DFT results

r2SCAN run on NbRuAs [Pnma] finished: atomic volume = 15.3 Å³ per atom
MACE-MPA-0 (machine-learned potential) run on AgIn4 [R-3m] finished: atomic volume = 25.0 Å³ per atom
PBEsol run on HgSbP [R3m] finished: atomic volume = 24.7 Å³ per atom
PET-OMAD-S+D3(BJ) (machine-learned potential) run on ScSbSe3 [P21/m] finished: atomic volume = 24.3 Å³ per atom
r2SCAN run on GdPt2Si2 [P4/nmm] finished: atomic volume = 17.3 Å³ per atom; vs experimental value: volume = 17.17 Å³/atom (diffraction)
SCAN+rVV10 run on CaMg2NP [P4/mmm] finished: atomic volume = 16.4 Å³ per atom
PET-MAD-S 1.6 (machine-learned potential) run on ordered Ta0.5Nb0.5C [P2/m], P4/mmm-ordered finished: atomic volume = 11.2 Å³ per atom
LDA run on Ga4NAs2Sb [I-42m], at 1 GPa finished: atomic volume = 19.8 Å³ per atom
r2SCAN+rVV10 run on LiAuGa2Te4 [I-4] finished: atomic volume = 29.3 Å³ per atom
r2SCAN run on NdScSi [I4/mmm] finished: atomic volume = 24.5 Å³ per atom
r2SCAN run on tetragonal pentamolybdenum trisilicide [I4/mcm], at 4 GPa finished: atomic volume = 14.0 Å³ per atom; vs experimental value: Mo5Si3 (I4/mcm) at ambient pressure: volume = 14.17 Å³/atom (diffraction)
r2SCAN+U+rVV10 run on K6Co3Br14 [P3] finished: atomic volume = 31.9 Å³ per atom
r2SCAN+rVV10 run on AgHf2Se4 [P2/c] finished: atomic volume = 24.1 Å³ per atom
AM05 run on CdIn4Sb4S [R3m] finished: atomic volume = 33.3 Å³ per atom
r2SCAN run on Sc6MnSb2 [P-62m] finished: atomic volume = 22.9 Å³ per atom
r2SCAN+D3(BJ)-ATM run on Au2ZnGeS4 [I-42m] finished: atomic volume = 20.9 Å³ per atom
r2SCAN+U+rVV10 run on Y2MgSnO6 [P21/c], spin polarization neglected finished: atomic volume = 11.8 Å³ per atom
r2SCAN run on Ba2CuAgN [P4/mmm] finished: atomic volume = 24.8 Å³ per atom
r2SCAN run on Ag8Mo3O12(AsO4) [P-4m2] finished: atomic volume = 13.9 Å³ per atom
r2SCAN run on Ba3Pd3Zn [Cmcm] finished: atomic volume = 27.9 Å³ per atom
PBEsol run on W2Mo [Cmcm] finished: atomic volume = 15.6 Å³ per atom
SevenNet-0 (machine-learned potential) run on SrIn2 [P4/nmm] finished: atomic volume = 32.3 Å³ per atom
LDA run on otavite (CdCO3) [R-3c] finished: atomic volume = 10.9 Å³ per atom; vs experimental value: volume = 11.39 Å³/atom (diffraction)
r2SCAN run on TiCuAl2 [P4/mmm] finished: atomic volume = 14.4 Å³ per atom